Computed values

crystal, space group, case, method, result, experimental value
Ti3Ta, Cmcm, -, r2SCAN, mean Ti Bader volume 14.2 Å^3; mean Ta Bader volume 27.3 Å^3, -
RhPt6Ga, Fmmm, -, r2SCAN, minimum Pt–Pt interatomic distance 2.73 Å; closest Rh–Ga contact distance 2.74 Å, -
barium platinum phosphide BaPtP, P2₁/c, -, r2SCAN+rVV10, volume per atom 25 Å3/atom, -
LaAg₂AlPb intermetallic, I4mm, "I4mm configuration, 100% heteroatomic pairs", r2SCAN, formation enthalpy -0.4 eV atom⁻¹, -
Mg₆Sb₂Te₃, Imm2, -, r2SCAN+rVV10, ρ_calc 3.66 g/cm3; energy above the convex hull of competing phases 61 meV/atom; atomization energy per atom 2.91 eV atom⁻¹, -
Ca₂OSe, P4/nmm, -, r2SCAN, valence-band hole effective mass within the ab plane 4.6 m_e; hole eff. mass (c direction) 0.40 m_e, -
ordered Cd₀.₈Zn₀.₂Se, R3m, Fe incorporated on the Zn sublattice, r2SCAN+rVV10 with HSE06 band edges, emission FWHM at room temperature for electron capture in charge state +1 0.27 eV, -
SrRuO3, Pnma, -, r2SCAN, shear elastic modulus 77 GPa, shear modulus = 60.1 GPa (sound velocities)
RaSiN2, Cmce, -, r2SCAN, per-atom electron population of the occupied Si(3p) states 1.2; occupied Si 3p band centre relative to the VBM -4.31 eV; per-atom electron population of the occupied N(2p) states 4.7; occupied N 2p band centre relative to the VBM -2.47 eV, -
vanadium iron silicide VFe₆Si, P4/mmm, -, r2SCAN, volume per atom 12 Å3/atom, -
Cu2AlSeS2, Cc, -, r2SCAN, shear elastic modulus 27.0 GPa; modulus of elasticity in tension 73.0 GPa; Poisson coefficient 0.35; ρ_calc 4.31 g/cm3; bulk modulus −V(∂P/∂V) 81.6 GPa; A^U 1.2, -
NaCl-type InAs, -, -, "phonons alone in r2SCAN, at 300 K", "electron mean free path λ at room temperature (r2SCAN, with any SOC correction) 3.2 nm; intrinsic (phonon-limited) resistivity ρ_e-ph at room temperature (r²SCAN plus SOC correction, if any) 33.95 μΩ-cm", -
Mg₁₇GaAl₁₁ intermetallic, Cm, -, r2SCAN, V_zz(Ga) -0.88 ×10²¹ V/m²; EFG asymmetry (Ga) 0.18; magnitude of C_Q(Ga) 3.65 MHz; Ga NQR frequency ν_NQR (highest line) 1.84 MHz, -
AlB₆N₄P₃, R3m, -, PET-OMat-S (machine-learned potential), elastic stiffness constant C44 110.7 GPa; Hill-averaged Poisson ratio 0.249, -
Sr₂CaZn intermetallic, P4mm, -, r2SCAN, volume per atom 39 Å3/atom, -
Cs2CeInBr6, Pmmn, -, r2SCAN+U, occupied In 5s band centre relative to the VBM -2.49 eV; per-atom electron population of the occupied In(5p) states 0.8; per-atom electron population of the occupied Br(4p) states 5.5; occupied Br 4p band centre relative to the VBM -2.41 eV, -
Ca₂BN₂Cl, R3̄m, -, r2SCAN, valence-band hole effective mass within the ab plane 4.2 m_e, -
yttrium nickel germanide YNiGe₃, Cmmm, -, r2SCAN, formation enthalpy -0.6 eV atom⁻¹, -
Y3Ni2B2N3, I4/mmm, -, r2SCAN, interband ε_2 at 3 eV 7.8; interband ε_2 at 5 eV 4.7, -
GaNa₂BO₄, I4̄, -, PBEsol, directionally averaged hole effective mass (harmonic mean) 2.686 m_e; Hill-averaged shear modulus G_H 48.88 GPa; Young's modulus (Voigt–Reuss–Hill average) 126.5 GPa; elastic stiffness constant C11 214.7 GPa; elastic stiffness constant C12 47.86 GPa; elastic stiffness constant C13 85.18 GPa, -
WIr₂Zn intermetallic, P4/mmm, -, r2SCAN, real part of the dielectric function at 633 nm 9.1; ε″(633 nm) 32, -
Al₂B₃P₄Sb, R3m, -, PBEsol, volume per atom 16 Å3/atom, -
Ti₄GdC₂O₄, Cmc2₁, -, r2SCAN, formation enthalpy -2.4 eV atom⁻¹, -
calcium zirconium selenide Ca₂ZrSe₄, Pbam, -, HSE06, computed bandgap energy 1.6 eV, -